{"formula": "Ni3PdTi2HfP4", "sg": "Pm, No. 6", "case": "under biaxial strain of -1% in the (001) plane", "xc": "PET-MAD-S 1.6 (machine-learned potential)", "volume per atom [Å^3/atom]": 14.0}
{"formula": "NiLiRb2Cl6", "sg": "P-3m1, No. 164", "xc": "r2SCAN+U+rVV10", "volume per atom [Å^3/atom]": 23.7}
{"formula": "SnPb7Se8", "sg": "Fm-3m, No. 225", "case": "under biaxial strain of +0.5% in the (001) plane", "xc": "r2SCAN", "volume per atom [Å^3/atom]": 29.5}
{"formula": "Tl4SnTe3", "sg": "I4/mcm", "xc": "r2SCAN+rVV10", "volume per atom [Å^3/atom]": 31.7, "measured": "volume 31.84 Å³/atom (diffraction)"}
{"formula": "RhCu5Au2", "sg": "I4/mmm", "xc": "r2SCAN", "volume per atom [Å^3/atom]": 13.3}
{"formula": "Sn5AuSe4", "sg": "I4/mmm, No. 139", "xc": "r2SCAN+rVV10", "volume per atom [Å^3/atom]": 25.6}
{"formula": "NiGe2O5", "sg": "P21/c, No. 14", "xc": "r2SCAN+U", "volume per atom [Å^3/atom]": 9.6}
{"formula": "CuLaCa", "sg": "Cmcm, No. 63", "xc": "SevenNet-l3i5 (machine-learned potential)", "volume per atom [Å^3/atom]": 30.4}
{"formula": "Ni3AlB", "sg": "P63/mmc", "xc": "r2SCAN", "volume per atom [Å^3/atom]": 10.3}
{"formula": "BaZnBiH", "sg": "P3m1", "xc": "HSE06", "volume per atom [Å^3/atom]": 24.7}
{"formula": "Bi3SbSi2O10", "sg": "P1, No. 1", "xc": "r2SCAN", "volume per atom [Å^3/atom]": 14.0}
{"formula": "MnMgF5", "sg": "C2/c, No. 15", "xc": "r2SCAN+U", "volume per atom [Å^3/atom]": 12.1}
{"formula": "CuVTiTa", "sg": "Ama2, No. 40", "xc": "PBEsol", "volume per atom [Å^3/atom]": 14.6}
{"formula": "Al4Ag", "sg": "R-3m, No. 166", "xc": "r2SCAN", "volume per atom [Å^3/atom]": 16.2}
{"formula": "PbCu2Mg3", "sg": "P4/mmm, No. 123", "xc": "PET-OMAD-S (machine-learned potential)", "volume per atom [Å^3/atom]": 18.5}
{"formula": "IrGdBa3O6", "sg": "R-3c, No. 167", "xc": "r2SCAN", "volume per atom [Å^3/atom]": 16.3}
{"formula": "Rh4Fe3Si", "sg": "I4/mmm, No. 139", "xc": "r2SCAN", "volume per atom [Å^3/atom]": 13.2}
{"formula": "Mo3N4", "sg": "Pmma", "xc": "r2SCAN", "volume per atom [Å^3/atom]": 10.9}
{"formula": "C8H10FeN4O6S2", "sg": "P-1, No. 2", "xc": "r2SCAN+rVV10", "volume per atom [Å^3/atom]": 9.8, "measured": "volume 10.16 Å³/atom (300 K, diffraction)"}
{"formula": "SnPb2SrTe3S", "sg": "Pm, No. 6", "case": "ε_[100] = -1%, uniaxial", "xc": "PET-OMAD-S (machine-learned potential)", "volume per atom [Å^3/atom]": 32.0}
{"formula": "InHgPSe", "sg": "R3m, No. 160", "xc": "r2SCAN", "volume per atom [Å^3/atom]": 27.4}
{"formula": "ScAsO3", "sg": "R3m, No. 160", "xc": "r2SCAN", "volume per atom [Å^3/atom]": 14.5}
{"formula": "AgYFr2F6", "sg": "Fm-3m, No. 225", "xc": "r2SCAN", "volume per atom [Å^3/atom]": 20.1}
{"formula": "MgZr2Ag", "sg": "P4mm", "xc": "r2SCAN", "volume per atom [Å^3/atom]": 21.2}